Simulation summary

DFT-LDA predicts that B2 LaAg has a unit-cell edge length a of 3.706 Å. As measured, it has a = 3.79 Å (CsCl type).

HSE06+D3 gives monoclinic Ga$_{4}$SnSe$_{7}$ (space group Pc) (remark: D3 may have made this false) a unit-cell edge length a of 7.539 Å, a b of 6.586 Å, a lattice constant c of 12.907 Å and a lattice parameter β of 106.53 deg. When it is measured, a = 7.577, b = 6.666, c = 13.023 Å (293 K, X-ray diffraction, on the paper's own axes).

GGA-PBEsol predicts that orthorhombic VSnS$_{3}$Se (space group Ima2) (biaxially strained by +2% in the (001) plane) has a unit-cell edge length a of 7.908 Å, a b of 10.49 Å, a lattice constant c of 6.479 Å, a density ρ of 4.261 g/cm³, a mean nearest-neighbor separation of 2.405 Å and a shortest Se nearest-neighbour distance of 2.537 Å.

r²SCAN gives ScTiCu4In2 (space group P4/mmm) a unit-cell edge length a of 4.444 Å, a lattice constant c of 6.260 Å, a density ρ of 7.745 g/cm³ and a mean nearest-neighbor separation of 2.698 Å.

HSE predicts that InGaAl2Sb2As2 (space group Cm, #8) has a unit-cell edge length a of 14.05 Å, a b of 4.247 Å, a lattice constant c of 7.407 Å, a density ρ of 4.821 g/cm³, a mean nearest-neighbor separation of 2.546 Å and a cell angle beta (conventional cell) of 100.0 deg.

r²SCAN predicts that orthorhombic Mg$_{3}$Hf$_{2}$TiIr$_{3}$Ga$_{3}$ (space group Imm2) (biaxially strained by +2.4% in the (001) plane) has a unit-cell edge length a of 4.571 Å, a b of 13.70 Å, a lattice constant c of 6.124 Å, a density ρ of 10.94 g/cm³, a mean nearest-neighbor separation of 2.701 Å and a shortest Mg nearest-neighbour distance of 2.649 Å.

GGA-PBEsol predicts that a (10-10) film of Zr$_{2}$NiZn$_{3}$ (approximately 9 Å thick, indexed in the unit cell of the ordered structure) has a unit-cell edge length a of 5.082 Å, a b of 8.211 Å, a mean nearest-neighbor separation of 2.637 Å and an out-of-plane distance between the outermost atoms of 7.414 Å.

r²SCAN gives tetragonal Rh$_{8}$Au (space group I4/mmm) (biaxially strained by -2% in the (001) plane) a unit-cell edge length a of 7.996 Å, a lattice constant c of 3.910 Å, a density ρ of 13.55 g/cm³, a mean nearest-neighbor separation of 2.620 Å, a shortest Au nearest-neighbour distance of 2.702 Å and a first-shell Au bond distance (max.) of 2.755 Å.

HSE06+D3 gives C10H7F2N3O (space group P-1) (at 0.5 GPa) a unit-cell edge length a of 4.614 Å, a b of 9.662 Å, a lattice constant c of 10.52 Å, a density ρ of 1.639 g/cm³, a mean nearest-neighbor separation of 1.185 Å and a shortest N nearest-neighbour distance of 1.318 Å.

r²SCAN predicts that trigonal LaCuCdAs$_{2}$ (space group P3m1) has a unit-cell edge length a of 4.292 Å, a lattice constant c of 7.297 Å, a density ρ of 6.631 g/cm³ and a mean nearest-neighbor separation of 2.681 Å.

r²SCAN gives tetragonal Ba$_{2}$SrZn (space group P4/mmm) a unit-cell edge length a of 4.186 Å, a lattice constant c of 10.74 Å, a density ρ of 3.774 g/cm³ and a mean nearest-neighbor separation of 3.686 Å.

r²SCAN predicts that orthorhombic Sr$_{4}$Ga$_{3}$Si (space group Pmm2) has a unit-cell edge length a of 4.322 Å, a b of 4.730 Å, a lattice constant c of 11.86 Å, a density ρ of 4.025 g/cm³ and a mean nearest-neighbor separation of 2.967 Å.

r2SCAN0 gives cubic Pd$_{2}$TiIn (space group Fm-3m) a unit-cell edge length a of 6.396 Å. Measurements on it find a = 6.365 Å.

r²SCAN predicts that a Hf$_{\mathrm{Y}}$ center in orthorhombic Mg$_{2}$YAg (space group Cmcm) (substituted fraction x = 1/8) has a unit-cell edge length a of 4.072 Å, a b of 10.75 Å, a lattice constant c of 8.406 Å, an avg. dopant–NN distance (13 neighbors) of 3.279 Å and a ΔV$_{atom}$/V$_{atom}$ of -1.427 %.

GGA-PBEsol gives a Rb$_{\mathrm{Cs}}$ center (site 1 of 2) in rhombohedral Cs$_{3}$RhF$_{6}$ (space group R-3) (substituted fraction x = 1/9) a unit-cell edge length a of 6.704 Å, a lattice constant c of 15.68 Å, an avg. dopant–NN distance (6 neighbors) of 2.681 Å and a ΔV$_{atom}$/V$_{atom}$ of -2.165 %.

r²SCAN predicts that monoclinic ordered Ga$_{0.25}$Al$_{0.75}$N (space group C2/m) (biaxially strained by -0.5% in the (001) plane) has a unit-cell edge length a of 9.532 Å, a b of 2.873 Å, a lattice constant c of 5.015 Å, a density ρ of 5.071 g/cm³, a mean nearest-neighbor separation of 2.020 Å and a shortest Ga nearest-neighbour distance of 2.067 Å.

vdW-DF3-opt2 predicts that tetragonal ErVO$_{4}$ (space group I4$_{1}$/amd) has a unit-cell edge length a of 7.073 Å and a lattice constant c of 6.240 Å. Experiment gives ErVO4 (I41/amd) a = 7.103, c = 6.305 Å (zircon).

GGA-PBEsol predicts that tetragonal CeVO$_{4}$ (space group I4$_{1}$/amd) has a unit-cell edge length a of 7.265 Å and a lattice constant c of 6.395 Å. When it is measured, a = 7.377, c = 6.485 Å (zircon, powder x-ray diffraction).

r²SCAN gives orthorhombic GeSi$_{2}$ (space group Amm2) a unit-cell edge length a of 12.85 Å, a b of 3.884 Å and a lattice constant c of 10.85 Å.

r²SCAN gives face-centered cubic Ag a unit-cell edge length a of 4.105 Å. As measured, it has a = 4.086 Å (fcc, 298 K).

GGA-PBEsol predicts that cubic SiO$_{2}$ (space group Ia-3d) (biaxially strained by -0.75% in the (111) plane) has a unit-cell edge length a of 13.54 Å, a density ρ of 1.928 g/cm³, a mean nearest-neighbor separation of 1.615 Å, a shortest O nearest-neighbour distance of 1.614 Å, a first-shell O bond distance (max.) of 1.621 Å and a strain along the (111) plane normal of 0.745 %. In experiments on unstrained SiO2 (amorphous, fused silica), the density is 2.21 g/cm³ (298 K).

r²SCAN predicts that Bi substituting for Sb (3-fold site) in Ra3Mg2Sb4 (space group C2/m) (1 in 16) has a unit-cell edge length a of 18.67 Å, a b of 4.963 Å, a lattice constant c of 8.017 Å, an avg. dopant–NN distance (3 neighbors) of 2.965 Å and a ΔV$_{atom}$/V$_{atom}$ of 0.233 %.

r²SCAN predicts that orthorhombic Mo$_{2}$IrAg$_{2}$Pt$_{3}$ (space group Pmm2) (-1% [001] uniaxial strain) has a unit-cell edge length a of 2.759 Å, a b of 4.573 Å, a lattice constant c of 9.760 Å, a density ρ of 15.98 g/cm³, a mean nearest-neighbor separation of 2.759 Å and a shortest Pt nearest-neighbour distance of 2.759 Å.

r2SCANh gives Heusler Pd$_{2}$HfAl (space group Fm-3m) a unit-cell edge length a of 6.378 Å. In the lab, it shows a = 6.373 Å (polycrystal, powder X-ray diffraction).

r²SCAN gives Ti2TaNbCu8 (space group C2/m) (ε_biax = -2% in the (010) plane) a unit-cell edge length a of 8.315 Å, a b of 5.156 Å, a lattice constant c of 8.313 Å, a density ρ of 9.447 g/cm³, a mean nearest-neighbor separation of 2.457 Å and a shortest Ta nearest-neighbour distance of 2.578 Å.

r²SCAN gives orthorhombic V$_{2}$TaSn (space group Cmcm) (biaxially strained by -1.5% in the (001) plane) a unit-cell edge length a of 6.013 Å, a b of 9.224 Å, a lattice constant c of 4.589 Å, a density ρ of 10.48 g/cm³, a mean nearest-neighbor separation of 2.641 Å and a shortest Ta nearest-neighbour distance of 2.614 Å.

r²SCAN gives tetragonal La$_{2}$Pt$_{3}$InSi$_{4}$ (space group P-4m2) a unit-cell edge length a of 4.303 Å and a lattice constant c of 10.29 Å.

r²SCAN predicts that a Li$_{\mathrm{Ru}}$ center in hcp Ru (space group P6$_{3}$/mmc) (substituted fraction x = 1/36) has a unit-cell edge length a of 2.699 Å, a lattice constant c of 4.268 Å, an avg. dopant–NN distance (12 neighbors) of 2.690 Å and a ΔV$_{atom}$/V$_{atom}$ of -0.219 %.

r²SCAN gives rhombohedral Ti$_{2}$SnN (space group R3m) a unit-cell edge length a of 3.092 Å, a lattice constant c of 20.68 Å, a density ρ of 6.645 g/cm³ and a mean nearest-neighbor separation of 2.310 Å.

SCAN gives tolbachite (CuCl$_{2}$) a unit-cell edge length a of 6.919 Å, a b of 3.287 Å, a lattice constant c of 6.766 Å and a lattice parameter β of 119.20 deg. Measurements on it find a = 6.904, b = 3.3, c = 6.824 Å (298 K, powder X-ray diffraction, on the paper's own axes).

r²SCAN gives CoPtNiSi3 (space group Pmm2, #25) a unit-cell edge length a of 3.728 Å, a b of 3.792 Å, a lattice constant c of 5.729 Å, a density ρ of 8.139 g/cm³, a mean nearest-neighbor separation of 2.320 Å and a shortest Si nearest-neighbour distance of 2.241 Å.

r2SCAN+D3(BJ) gives rhombohedral Sc$_{2}$GeAt$_{2}$ (space group R-3m) a unit-cell edge length a of 4.052 Å, a lattice constant c of 31.33 Å, a density ρ of 6.513 g/cm³, a mean nearest-neighbor separation of 2.876 Å, a shortest Ge nearest-neighbour distance of 2.739 Å and a first-shell Ge bond distance (max.) of 2.739 Å.